{"compound": "YPt₂(100)/ZnGa₂Te₄(100) interface", "method": "r2SCAN+rVV10", "remark": "this method failed a lab check: work of separation", "work of separation [J/m^2]": 1.86}
{"compound": "CaMgS₂", "space_group": "R-3m", "system": "free carriers (electrons)", "method": "HSE06 with spin–orbit coupling", "Seebeck coefficient (1e+18 cm⁻³ doping, 900 K) [μV/K]": -644, "Seebeck coefficient (1e+19 cm⁻³ doping, 900 K) [μV/K]": -446, "Seebeck coefficient (1e+20 cm⁻³ doping, 900 K) [μV/K]": -253, "Seebeck coefficient (1e+21 cm⁻³ doping, 900 K) [μV/K]": -94}
{"compound": "BiGeF₅", "space_group": "P1", "system": "free carriers (electrons)", "method": "HSE06 with spin–orbit coupling", "maximum PF/τ at 300 K [×10¹⁰ W/(m K² s)]": 7.8, "maximum PF/τ at 600 K [×10¹⁰ W/(m K² s)]": 12, "maximum PF/τ at 900 K [×10¹⁰ W/(m K² s)]": 13}
{"compound": "MgBeSn₂P₄", "space_group": "I-4", "system": "Cu_{Be}", "method": "the study of a defect (r2SCAN, against HSE06's band edges)", "ΔH_f of the defect at E_F = E_VBM + E_g/2 in its most favorable growth limit [eV]": 0.35, "ΔH_f of the defect at E_F = E_VBM + E_g/2 on its energetically preferred site, in its most favorable growth limit [eV]": 0.35}
{"compound": "TbAl2Ge2", "space_group": "P-3m1", "method": "r²SCAN", "resistivity ρ at 300 K [micro-ohm cm]": 18.0}
{"compound": "Al₈C₃N₄", "space_group": "R-3m", "system": "free carriers (electrons)", "method": "HSE06 with spin–orbit coupling", "Seebeck coefficient (1e+18 cm⁻³ doping, 600 K) [μV/K]": -10, "Seebeck coefficient (1e+19 cm⁻³ doping, 600 K) [μV/K]": -10, "Seebeck coefficient (1e+20 cm⁻³ doping, 600 K) [μV/K]": -10, "Seebeck coefficient (1e+21 cm⁻³ doping, 600 K) [μV/K]": -20}
{"compound": "CuGeP14", "space_group": "P-1", "method": "r²SCAN", "shear modulus μ [GPa]": 14, "Young modulus [GPa]": 35}
{"compound": "Nb₆MoW₃", "space_group": "Amm2", "method": "PET-MAD-S 1.6 (machine-learned potential)", "lowest zone-center optical phonon frequency (negative if imaginary) [cm-1]": 80.86}
{"compound": "GdNi5", "space_group": "P6/mmm", "method": "r²SCAN", "N(E_F) [per eV per atom]": 0.71}
{"compound": "Ga₃AlP₄", "space_group": "P-43m", "method": "r²SCAN", "hole Fröhlich mass [mₑ]": 0.53, "m_e* (Fröhlich model) [mₑ]": 0.38}
{"compound": "HfRhAu₂", "space_group": "Cmcm", "method": "r²SCAN", "ħω_p [eV]": 3.59, "√⟨v_F²⟩ [×10⁵ m/s]": 4.51, "resistivity–mean free path product (ρλ) [×10⁻¹⁶ Ω m²]": 19.2, "minimum plasma frequency [eV]": 3.22, "maximum plasma frequency [eV]": 4.14, "ρλ along the most favorable axis [×10⁻¹⁶ Ω m²]": 15.1}
{"compound": "Tl2Cu2NpS4", "space_group": "C2/m", "method": "r²SCAN", "hole effective mass along [010] [mₑ]": 0.51, "hole effective mass along a [mₑ]": 2.1, "out-of-plane hole effective mass (⊥ ab) [mₑ]": 25}
{"compound": "Ag₂HgSnTe₃S", "space_group": "Cm", "system": "at 300 K", "method": "r2SCAN+rVV10", "lattice thermal conductivity κ_L in the a direction [W m⁻¹ K⁻¹]": 0.37, "lattice contribution to the b-axis thermal conductivity [W m⁻¹ K⁻¹]": 0.40, "c-axis phonon thermal conductivity k_ph [W m⁻¹ K⁻¹]": 0.40}
{"compound": "LiNO2·H2O", "space_group": "P21/c", "method": "HSE06", "calculated smallest direct gap [eV]": 4.82, "calculated E_g^SOC [eV]": 4.80}
{"compound": "Ba2PdScO6", "space_group": "Fm-3m", "method": "r²SCAN", "O NQR frequency ν_NQR (highest line) [MHz]": 2.11}
{"compound": "Mg2Si", "space_group": "Pnma", "system": "at 300 K", "method": "r²SCAN", "remark": "metallic, and in good metals electrons carry most of the heat; the lattice part leaves out scattering by electrons, so may be too high", "electronic thermal conductivity from the Wiedemann–Franz law at 300 K [W m⁻¹ K⁻¹]": 12, "lattice thermal conductivity (k_L) [W m⁻¹ K⁻¹]": 2.2, "lattice thermal conductivity κ_pure of isotopically pure material [W m⁻¹ K⁻¹]": 2.2, "lattice contribution to the thermal conductivity with 100 nm grains [W m⁻¹ K⁻¹]": 1.9, "thermal diffusivity α (lattice only) [mm²/s]": 1.1, "C_V/V [MJ/(m³ K)]": 1.93, "C_v-weighted anharmonic phonon linewidth as % of frequency": 3.2, "experiment": "Mg2Si (Fm-3m): thermal conductivity = 7.9 W/(m K) (300 K)"}